Calculated properties

When Ag5Pb2O6 (space group P-31m) is calculated with r2SCAN, the resistivity times mean free path along worst axis is 78.5 ×10⁻¹⁶ Ω m². When Hf2ZrNi2Pd2Sb4 (space group Pm) is calculated with r2SCAN, the nearest neighbours (Ni–Sb) is 2.54 Å, the nearest neighbours (Pd–Sb) is 2.62 Å, the nearest neighbours (Hf–Ni) is 2.72 Å, the nearest neighbours (Zr–Ni) is 2.74 Å and the nearest neighbours (Hf–Sb) is 2.79 Å. Measurements on BaZnOS (Cmcm) find an optical gap of 3.9 eV (give or take 0.3, at an unstated temperature, by diffuse-reflectance spectroscopy). When barium zinc oxysulfide (BaZnOS) (space group Cmcm) is calculated with r2SCANh, the calculated band gap is 3.35 eV. In experiments on ZnSe (F-43m), the bulk modulus is 62.4 GPa. When zinc-blende ZnSe (space group F-43m) is calculated with r2SCAN, the bulk modulus is 65 GPa. When CaNi6Ga4 (space group P-6m2) is calculated with r2SCAN, the reflectance (450 nm) is 49 %, the reflectance (550 nm) is 57 %, the reflectance (633 nm) is 59 % and the reflectance (650 nm) is 60 %. When a Mo(Ti) center (13-fold site) in ZrTi4Ir (space group C2/m) (substitution level 1/24) is calculated with HSE06, the density of states within about 0.4 eV of the Fermi level is 0.611 states/eV per atom. We ran r2SCAN+rVV10 on Pd2ZrSe3 (space group P21/m) and found that its interband ε2 (3 eV) is 11 and its interband ε2 (5 eV) is 6.4. We ran a Pourbaix diagram (r2SCAN, with tabulated energies of ions and oxides) on Ba2Ca(BO3)2 (space group C2/m) (pH: 7) and found that its driving force to decompose in water at pH 7 and 1.23 V is 0.31 eV per atom, its share of its atoms other than O and H that dissolve or leave as gas at pH 7 and 1.23 V is 100 % and its volume of the solids with oxygen that it turns into at pH 7 and 1.23 V, over its own is 0.0. When RuPtPdCu (space group F-43m) (on the lattice of FePtPdCu) is calculated with r2SCAN, the density of states within about 0.2 eV of the Fermi level is 0.742 states/eV per atom, the mean Fermi velocity is 2.723 10⁵ m/s, the spin polarisation near the Fermi level is -28.97 % and the largest spin moment on one atom is 2.037 μB. When Ca3AlN3 (space group P63/m) is calculated with HSE06, the calculated least direct gap is 1.78 eV and the calculated band gap with spin-orbit coupling is 1.76 eV. When Ta2OsIrSnSb (space group R3m) (temperature: 300) is calculated with Boltzmann equation in PET-MAD, on a structure that the potential relaxed and DFT didn't, the mean lattice thermal conductivity at 300 K by the Boltzmann equation in a learned potential is 15.17 W/(m K), the lattice thermal conductivity in its best direction at 300 K by the Boltzmann equation in a learned potential is 15.28 W/(m K), the lattice thermal conductivity in its worst direction at 300 K by the Boltzmann equation in a learned potential is 14.94 W/(m K), the ratio of the best direction's lattice thermal conductivity to the worst's at 300 K by the Boltzmann equation in a learned potential is 1.02, the mean lattice thermal conductivity with one isotope of each element at 300 K by the Boltzmann equation in a learned potential is 15.31 W/(m K) and the mean width of the phonons, as a share of their frequency, at 300 K by the Boltzmann equation in a learned potential is 0.44 %. We ran r2SCAN on Y2Mg2Cu (space group Ibam) and found that its volume is 24.2 Å³ per atom. When Sc2HfZr3N6 (space group C2/m) is calculated with r2SCAN, the states at Fermi level with spin-orbit coupling is 0.26 per eV per atom and the cohesive energy with spin-orbit coupling is 7.01 eV/atom. When BaCrS2 (space group P4/nmm) is calculated with r2SCAN (remark: without LO-TO splitting), the top optical phonon is 336 cm⁻¹. When Cd3Ga2Se6 (space group R3) is calculated with r2SCAN+rVV10, the bulk modulus is 38 GPa. When K4FeTe3 (space group P21/m) is calculated with HSE06, the calculated band gap is 2.86 eV.